DFT results

tetragonal BiLa8Sb5 (space group I-4) / r²SCAN+rVV10 / mean atomic volume 32.6 Å^3/atom
triclinic C18H18INOS (space group P-1) / r²SCAN+rVV10 / mean atomic volume 10.4 Å^3/atom
rhombohedral aluminum carbide, uniaxial strain ε = -1.2% along [11-20] / DFT-r2SCAN / mean atomic volume 11.3 Å^3/atom; vs experiment: unstrained Al4C3 (R-3m): volume = 11.42 Å³/atom (diffraction)
trigonal CoCu2Ni3 (space group P-3m1) / r²SCAN+rVV10 / mean atomic volume 10.8 Å^3/atom